{"compound": "tetragonal ordered Ba0.25Sr0.75NiSi", "space_group": "I4mm", "system": "(100) plane strained biaxially by +2.25%, remaining dimensions unchanged", "method": "r²SCAN", "average nearest-neighbor distance [Å]": 2.611, "minimum first-shell coordination distance d_min of Ni [Å]": 2.282, "distance from nickel to the furthest atom in its first coordination sphere [Å]": 2.295}
{"compound": "MnCo7", "space_group": "Im-3m", "method": "AM05", "DOS within ~0.2 eV of EF [states/eV per atom]": 1.415, "electron spin polarization in an energy window around EF [%]": -75.35, "maximum site-projected spin moment [μB]": 2.887}
{"compound": "monoclinic Ti2CoRhBi2", "space_group": "Pm", "method": "r²SCAN", "mh* (∥ b) [m₀]": 0.74, "hole effective mass at 4° from the a axis [m₀]": 0.99, "hole effective mass at 4° from the normal to the ab plane [m₀]": 4.3}
{"compound": "monoclinic Li3(TeO3)(OH)", "space_group": "P21/m", "system": "holes", "method": "r2SCAN with spin–orbit coupling", "maximum S²σ/τ at 300 K [×10¹⁰ W/(m K² s)]": 8.8, "maximum S²σ/τ at 600 K [×10¹⁰ W/(m K² s)]": 20, "maximum S²σ/τ at 900 K [×10¹⁰ W/(m K² s)]": 25}
{"compound": "monoclinic AlTaS4", "space_group": "P2/m", "system": "holes", "method": "HSE06 with spin–orbit coupling", "max. power factor/τ (Seebeck magnitude ≥ 100 μV/K, T = 300 K) [×10¹⁰ W/(m K² s)]": 9.7}
{"compound": "triclinic AgZn3InS5", "space_group": "P1", "method": "r²SCAN", "energy above the hull (EAH) [meV atom⁻¹]": 15, "cohesive energy Ec [eV atom⁻¹]": 3.25, "ρ_calc [g/cm^3]": 4.48}
{"compound": "Rb3AuTe2", "space_group": "R-3c", "method": "r2SCAN+rVV10", "B0 [GPa]": 15}
{"compound": "monoclinic KBS3", "space_group": "P21/c", "method": "r2SCAN shifted to the HSE06 gap", "long-wavelength refractive index": 2.02, "ion-clamped dielectric constant": 4.10, "refractive index at 589 nm": 2.09, "Δn(λ → ∞)": 0.267, "birefringence at a wavelength of 589 nm": 0.309, "Abbe no.": 22}
{"compound": "monoclinic Ga3P2Sb", "space_group": "Cm", "method": "CHGNet 0.3.0 (machine-learned potential)", "lowest zone-center optical phonon frequency (negative if imaginary) [cm-1]": 44.83}
{"compound": "cubic H", "space_group": "Pa-3", "system": "at 4 gigapascals", "method": "rVV10", "remark": "doubtful: two programs disagree under rVV10", "mean atomic volume [Å³/atom]": 6.2}
{"compound": "Bi2Se2S", "space_group": "R3m", "method": "r2SCAN and r2SCAN+rVV10", "remark": "signs depend on the cell's orientation", "electronic part of the linear electro-optic coefficient r33 [pm/V]": -1.52, "electronic part of the linear electro-optic coefficient r51 [pm/V]": -1.47, "electronic part of the linear electro-optic coefficient r13 [pm/V]": -0.88, "electronic part of the linear electro-optic coefficient r22 [pm/V]": -1.46}
{"compound": "tetragonal Au2Bi2O2SSe", "space_group": "P4mm", "method": "LDA", "lowest zone-center optical phonon frequency (negative if imaginary) [cm-1]": -87.68}
{"compound": "orthorhombic Sr2CdO3", "space_group": "Imm2", "system": "under biaxial strain of +0.8% in the (001) plane", "method": "HSE", "computed direct gap Eg,dir [eV]": 3.173, "strain energy [meV atom⁻¹]": 1.233, "average in-plane stress (tensile positive) [GPa]": 1.516}
{"compound": "cubic NaI", "space_group": "Fm-3m", "method": "PBEsol, Reuss's bound at 300 K, on the crystal relaxed again in that", "B0 [GPa]": 14, "experiment": "bulk modulus = 17.9 GPa (4.2 K)"}
{"compound": "monoclinic GePN3", "space_group": "P21", "system": "evaluated at temperature T = 600 K", "method": "r²SCAN", "lattice thermal conductivity along the a axis within a single 100 nm grain [W m-1 K-1]": 10, "lattice contribution to the thermal conductivity along b within one grain of size 100 nm [W m-1 K-1]": 11, "lattice thermal conductivity along the c axis within a single 100 nm grain [W m-1 K-1]": 10}
{"compound": "cubic Sc6In2B", "space_group": "Fm-3m", "method": "r²SCAN", "volume-normalised absorption cross-section of a small spherical particle in water over 400–700 nm [μm²/μm³]": 17, "volume-normalised absorption cross-section of a small spherical particle in water over 700–1350 nm [μm²/μm³]": 4.6}
{"compound": "Ti2AgAl3", "space_group": "P3m1", "system": "neutral Al-on-Ag antisite, 24-atom cell, from the pure elements", "method": "AM05", "remark": "doubtful: it includes the strain energy of another functional's geometry", "defect formation energy [eV]": 0.30}
{"compound": "rhombohedral Ti5CN4", "space_group": "R-3m", "method": "r²SCAN", "unscreened plasma energy ħω_pl [eV]": 6.5, "root mean square electron velocity on the Fermi surface [×10⁶ m/s]": 0.64, "logarithmic average phonon frequency ω_log [meV]": 36, "ħω̄_2 [meV]": 44, "EPC constant λ × second moment of the phonon energy ⟨ω²⟩ [meV²]": 1300, "λ-weighted median phonon energy [meV]": 32}
{"compound": "Al8TaNb7O32", "space_group": "P2", "method": "r²SCAN", "formation enthalpy [eV atom⁻¹]": -3.09}
{"compound": "tetragonal Rb2KZnF6", "space_group": "I4/m", "method": "r²SCAN", "average interband ε₂ between 800 and 2500 nm": 0.62}
{"compound": "monoclinic C12H20CoN2O12", "space_group": "C2/m", "system": "at 1.5 gigapascals", "method": "vdW-DF-C09", "maximum site-projected spin moment [μB]": 2.645}
{"compound": "orthorhombic Sr2GaSi3", "space_group": "Fmmm", "method": "r²SCAN", "ρλ along the worst axis [×10⁻¹⁶ Ω m²]": 32.9}
{"compound": "monoclinic MnAsSe4", "space_group": "C2/m", "method": "r2SCAN+rVV10", "11 component of the elastic stiffness tensor in Voigt notation [GPa]": 34.4, "12 component of the elastic stiffness tensor in Voigt notation [GPa]": 18.2, "13 component of the elastic stiffness tensor in Voigt notation [GPa]": 20.7, "22 component of the elastic stiffness tensor in Voigt notation [GPa]": 110, "23 component of the elastic stiffness tensor in Voigt notation [GPa]": 31.3, "33 component of the elastic stiffness tensor in Voigt notation [GPa]": 122}
{"compound": "monoclinic Ca2FePdO6", "space_group": "P21/c", "method": "HSE", "computed direct band gap [eV]": 0.62}
{"compound": "hexagonal Pb5(PO4)3F", "space_group": "P63/m", "method": "r2SCAN with spin–orbit coupling", "spin-splitting energy ΔE (VB) [meV]": 0.00, "coefficient α of the SOC-induced valence-band spin splitting [eV Å]": 0.00, "CB spin splitting [meV]": 0.00, "spin-splitting strength α in the conduction band [eV Å]": 0.00}
{"compound": "InGa3N4", "space_group": "Cm", "system": "at 600 K", "method": "r²SCAN", "phononic part of the thermal conductivity for heat flow along the crystallographic a axis [W m-1 K-1]": 29, "lattice thermal conductivity along the b axis [W m-1 K-1]": 40, "κL,c [W m-1 K-1]": 32}
{"compound": "orthorhombic AgAuO2", "space_group": "Pmna", "method": "r²SCAN", "principal EFG component Vzz at the Ag site [×10²¹ V/m²]": 18.8, "silver electric field gradient (EFG) asymmetry parameter": 0.46, "principal EFG component Vzz at the O site [×10²¹ V/m²]": -13.5, "oxygen electric field gradient (EFG) asymmetry parameter": 0.43, "abs(CQ) for O [MHz]": 8.38, "maximum oxygen nuclear quadrupole resonance (NQR) frequency [MHz]": 2.43}
{"compound": "rhombohedral Pb3Zn2SeTe4", "space_group": "R3m", "method": "r²SCAN", "mean atomic volume [Å³/atom]": 36.8}
{"compound": "monoclinic Y2PdSi2", "space_group": "C2/m", "method": "r²SCAN", "44 component of the elastic stiffness tensor in Voigt notation [GPa]": 69.1, "55 component of the elastic stiffness tensor in Voigt notation [GPa]": 63.7, "66 component of the elastic stiffness tensor in Voigt notation [GPa]": 73.0, "15 component of the elastic stiffness tensor in Voigt notation [GPa]": -3.0, "25 component of the elastic stiffness tensor in Voigt notation [GPa]": 6.7, "35 component of the elastic stiffness tensor in Voigt notation [GPa]": 9.9}
{"compound": "orthorhombic Sc4GeSe2", "space_group": "Cmcm", "method": "r²SCAN", "net magnetization [μ_B/atom]": 0.08}
{"compound": "tetragonal NiRh2Pd", "space_group": "P4/mmm", "method": "r²SCAN", "principal EFG component Vzz at the Pd site [×10²¹ V/m²]": 0.68, "palladium electric field gradient (EFG) asymmetry parameter": 0.00, "abs(CQ) for Pd [MHz]": 10.9, "maximum palladium nuclear quadrupole resonance (NQR) frequency [MHz]": 3.26}
{"compound": "Rb3OBr", "space_group": "Pnma", "method": "r2SCAN+rVV10", "principal EFG component Vzz at the O site [×10²¹ V/m²]": 1.50, "oxygen electric field gradient (EFG) asymmetry parameter": 0.31, "abs(CQ) for O [MHz]": 0.927, "maximum oxygen nuclear quadrupole resonance (NQR) frequency [MHz]": 0.273, "principal EFG component Vzz at the Br site [×10²¹ V/m²]": -2.63, "bromine electric field gradient (EFG) asymmetry parameter": 0.45}